CoMoNi3V (space group C2) by PET-OMat-S (machine-learned potential) -> volume 11.8 Å^3/atom
NaCl-type CaTe by revPBE -> volume 33.6 Å^3/atom; vs expt.: volume 31.93 Å³/atom (diffraction)
TaWSeS3 (space group Pm) by r2SCAN+rVV10 -> volume 19.4 Å^3/atom
NiRuSi2Ti (space group I-4m2) by PET-OMAD-S (machine-learned potential) -> bulk modulus B0 181 GPa
2H-AlCuO2, +2.4% (0001) biaxial strain by GW (G0W0@PBE) -> calculated bandgap 3.12 eV
AlCl2GaI2 (space group Cmcm) by r2SCAN+D4 -> E_form -1.06 eV per atom
O4ScTa (space group Cmmm) by GGA-PBEsol -> mean clamped-ion dielectric constant 5.354
ScTaOs2 (space group Fm-3m) by r2SCAN meta-GGA -> D_calc 15.68 g/cc, cohesive energy (E_coh) 7.66 eV per atom, total DOS at the Fermi energy 0.09 per eV per atom
C2SiTi (space group P3m1) by r2SCAN meta-GGA -> harmonic average of the effective mass of holes over crystal directions 0.394 m_e
GaInSeTe (space group R3m) by r2SCAN+D3(BJ) -> calculated lowest direct band-gap energy E_dir 0.243 eV
Br2P2S6 (space group Aea2) by r2SCAN+D4 -> volume 32.4 Å^3/atom
rock-salt MgS, at 10 GPa by r2SCAN+D3(BJ) -> calculated bandgap 3.69 eV
As2CaGa2 (space group R-3m) by r2SCAN meta-GGA -> D_calc 4.77 g/cc, energy relative to the most stable decomposition products -21 meV/atom, cohesive energy (E_coh) 3.48 eV per atom; vs expt.: As2CaGa2 (trigonal): density 4.793 g/cm³ (200 K, calculated from X-ray cell)
B3O6Y (space group P6_3/m) by r2SCAN meta-GGA -> volume 15.3 Å^3/atom
Bi3Cl3O2S (space group P4mm) by HSE06 hybrid DFT -> calculated bandgap 1.52 eV
AlCo2Ta (space group P4/mmm) by GGA-PBEsol -> volume 12.5 Å^3/atom
HoKO6Ti2 (space group Cmmm) by HSE06 hybrid DFT (remark: 4f levels left out) -> calculated smallest direct gap 3.69 eV
Co2F3Li6NiO6 (space group P-1) by r2SCAN+U -> E_form -2.15 eV per atom
Cr2O3 (space group Ia-3) by r2SCAN+U -> volume 10.0 Å^3/atom; vs expt.: Cr2O3 (R-3c): volume 9.64 Å³/atom (298 K, diffraction)
V2FeH2 (space group I4/mmm) by r2SCAN meta-GGA -> D_calc 5.85 g/cc, cohesive energy (E_coh) 3.89 eV per atom, total DOS at the Fermi energy 0.43 per eV per atom
NaS2Ti (space group R-3m) by PET-OMAD-S (machine-learned potential) (remark: without LO-TO splitting) -> highest Γ-point phonon frequency 385 cm⁻¹
N4TiW2Zr (space group I-4m2) by PET-MAD-S 1.6 (machine-learned potential) -> frequency of the lowest Γ-point optical mode (negative values denote imaginary frequencies) -270.4 cm⁻¹
CsSbZn (space group P6_3/mmc), temperature: 300 by Boltzmann equation in PET-MAD, on a structure that the potential relaxed and DFT didn't -> average lattice thermal conductivity at 300 K from the Boltzmann transport equation with a machine-learned potential 2.50 W/(m·K), lattice contribution to the thermal conductivity at 300 K, maximum over all directions (Boltzmann transport, machine-learnt potential) 3.14 W/(m·K), Boltzmann-transport lattice thermal conductivity κl along the poorest-conducting direction at 300 K from a machine-learned force field 1.24 W/(m·K), κL,max/κL,min at 300 K (MLIP, BTE) 2.53, Tr(κL)/3 of the isotope-pure crystal at 300 K from the phonon Boltzmann equation with an ML interatomic potential 2.54 W/(m·K), mean frequency-normalised phonon linewidth at 300 K from MLIP-based Boltzmann transport 1.6 %
HfAuSi (space group Pnma) by GGA-PBEsol -> net spin moment 0.00 μ_B/atom
Ge2Sb2Te5 (space group P3m1) by r2SCAN+D4 -> minimum splitting between the top two valence bands near the VBM 0.41 eV, lowest hole effective mass in any crystal direction 0.29 m_e, hole effective mass in the heaviest direction 1.52 m_e, splitting between the top two valence bands at the VBM 0.91 eV, n-type Fermi surface complexity factor Nv*K* 19.4
BaTl (space group Pm-3m) by r2SCAN meta-GGA -> volume 39.5 Å^3/atom
AgBi2NaS4 (space group R-3m) by HSE06 hybrid DFT -> calculated smallest direct gap 2.08 eV
S2TlY (space group R-3m), constrained to the KYS2 lattice by HSE06@PBE -> calculated lowest direct band-gap energy E_dir 3.035 eV
KAgO2 (space group C2/m) by r2SCAN+rVV10 -> D_calc 4.74 g/cc, energy relative to the most stable decomposition products 17 meV/atom, cohesive energy (E_coh) 3.25 eV per atom
HfMo3N4 (space group P-3m1) by DFT-LDA -> TDDFT reflectance at 58.4 nm 23.8 %, TDDFT reflectance at 30.4 nm 3.33 %, absorption length at 58.4 nm (TDDFT) 5.4 nm, absorption length at 30.4 nm (TDDFT) 6.4 nm
Ga3NP2 (space group I-4m2) by GGA-PBEsol -> frequency of the lowest Γ-point optical mode (negative values denote imaginary frequencies) 88.97 cm⁻¹, lattice thermal conductivity (κxx + κyy + κzz)/3 at 300 K 31.19 W/(m·K), lattice thermal conductivity κ⊥ (normal to c) at 300 K 33.76 W/(m·K), isotopically pure lattice thermal conductivity κ_pure at 300 K, averaged over x, y and z 32.21 W/(m·K)
AlInN2 (space group P3m1), -0.8% (0001) biaxial strain by GGA-PBEsol -> volume 12.8 Å^3/atom